DFT results

Q: What does PET-OMAD-S (machine-learned potential) give for C15 Laves phase BaPd2 (Fd-3m)?
A: The Voigt–Reuss–Hill shear modulus is 29.09 GPa, the polycrystalline Young's modulus (Hill) is 77.93 GPa, the second-order elastic constant C$_{11}$ is 108.5 GPa, the second-order elastic constant C$_{12}$ is 67.08 GPa, the second-order elastic constant C$_{44}$ is 36.50 GPa and the Poisson's ratio (Hill) is 0.339.

Q: What does DFT-r2SCAN give for IrTiP (P6$_{3}$mc)?
A: The crystal density is 10.20 g/cm3, the ΔE vs. competing phases is 210 meV/atom and the cohesive energy is 5.98 eV/atom.

Task: estimate the DFT-HSE06 result for CrTlSe$_{2}$ (R3m).
Answer: maximum local magnetic moment 3.08 Bohr magnetons and magnetisation μ$_{0M}$ 0.00 T

Task: estimate the PET-OMat-S (machine-learned potential) result for ZnNaP (F$\bar{4}$3m).
Answer: lowest zone-centre optic mode frequency (negative when imaginary) 161.3 1/cm

Task: estimate the DFT-PBE result for B2 RuV (Pm$\bar{3}$m).
Answer: volume per atom 13.6 Å^3/atom
Experiment gives it a volume of 13.50 Å³/atom (diffraction).

Task: estimate the a learned potential, harmonic, on a structure that the potential relaxed and DFT didn't result for Tl$_{2}$Na (P6$_{2}$22).
Answer: frequency of the softest zone-centre optic mode with a machine-learning interatomic potential (negative when imaginary) -17 1/cm, highest Γ-point phonon frequency without LO-TO splitting (machine-learning potential) 158 1/cm, MLIP-predicted frequency of the softest cell-doubling mode (negative for an unstable mode) -13 1/cm, MLIP minimum phonon frequency ω$_{min}$ (negative if imaginary, otherwise 0) -17 1/cm and highest phonon wavenumber calculated with a machine-learning force field 163 1/cm

Q: What does DFT-PBEsol give for TiTa$_{3}$C$_{2}$ (P3m1) (remark: without LO-TO splitting)?
A: The ω$_{max}$(Γ) is 667 1/cm.

Task: estimate the DFT-r2SCAN result for KIrS$_{2}$O$_{8}$ (C2/m).
Answer: ε$_{s}$ 6.0

Task: estimate the HSEsol result for NbS$_{4}$ (C2/m) (spin-unpolarized).
Answer: calculated E$_{g}$ 1.46 eV

Q: What does DFT-PBE give for IrLaB (P2$_{1}$/c)?
A: The total magnetic moment per atom is 0.00 Bohr magnetons per atom.

Q: What does r2SCAN+U give for PtCaF$_{6}$ (R$\bar{3}$)?
A: The volume per atom is 14.6 Å^3/atom.
In experiments on it, the volume is 14.64 Å³/atom (diffraction).

Q: What does DFT-HSE06 give for SrLiAs (P$\bar{6}$m2)?
A: The calculated E$_{g}$^dir is 1.50 eV.

Task: estimate the DFT-HSE06 result for LiBiTe2 (R-3m).
Answer: calculated E$_{g}$^dir 1.60 eV

Q: What does DFT-r2SCAN give for AgMgSb (P4/mmm)?
A: The volume per atom is 22.3 Å^3/atom.
As measured, AgMgSb (I-4c2) has a volume of 22.27 Å³/atom (diffraction).

Task: estimate the DFT-PBEsol result for NbTaN2 (P-3m1).
Answer: second-order elastic constant C$_{13}$ 165.4 GPa, second-order elastic constant C$_{33}$ 824.6 GPa, second-order elastic constant C$_{44}$ 285.6 GPa, intraband plasma frequency ω$_{p}$ (isotropic average) 4.596 eV, Drude ħω_p (ab-plane component) 4.805 eV and c-axis unscreened plasma energy 4.146 eV

Task: estimate the r2SCAN, averaged at 300 K result for SnTiPb$_{2}$O$_{6}$ (I4mm).
Answer: average hole effective mass 0.73 m0

Q: What does r2SCAN+rVV10 give for SnICl (Pnma)?
A: The crystal density is 4.46 g/cm3, the ΔE vs. competing phases is 40 meV/atom and the cohesive energy is 2.93 eV/atom.

Task: estimate the PET-OMAD-S (machine-learned potential) result for cubic BAs (F$\bar{4}$3m) (+2.25% (001) biaxial strain).
Answer: strain energy per atom 10.88 meV/atom and mean in-plane stress σ$_{∥}$ (positive = tensile) 5.532 GPa

Task: estimate the DFT-r2SCAN result for LiPdCu6 (P4/mmm).
Answer: formation enthalpy -0.10 eV/atom

Q: What does DFT-HSE06 give for the (110) surface of rock-salt LiCl (Fm-3m) (3.6 Å film)?
A: The calculated E$_{g}$ (direct) is 6.371 eV.
In the lab, bulk LiCl (NaCl structure, Fm-3m) shows a band gap of 9.4 eV.

Q: What does DFT-PBEsol give for LaPdO3 (R-3c)?
A: The crystal density is 7.75 g/cm3 and the density of states at the Fermi level is 0.42 per eV per atom.

Q: What does r2SCAN+U give for AlMn$_{15}$O$_{24}$ (R$\bar{3}$)?
A: The volume per atom is 10.5 Å^3/atom.

Q: What does DFT-PBEsol give for Al$_{3}$Ru$_{4}$Si (Im$\bar{3}$m)?
A: The density of states within about 0.4 eV of the Fermi energy is 0.577 states/eV per atom, the Voigt–Reuss–Hill shear modulus is 124.0 GPa, the polycrystalline Young's modulus (Hill) is 317.1 GPa, the highest Gamma-point phonon wavenumber of the calculated cell is 379.3 1/cm, the RuAl–RuSi mixing energy (Pm$\bar{3}$m endmembers as reference) is -39.77 meV/atom and the Poisson's ratio (Hill) is 0.278.

Q: What does r2SCAN+rVV10 give for Rb2ZrAs2 (Ibam) (gap: HSE06, wavelength: 589, thickness: 500)?
A: The calculated E$_{P}$ at the smallest direct gap is 0.00 eV.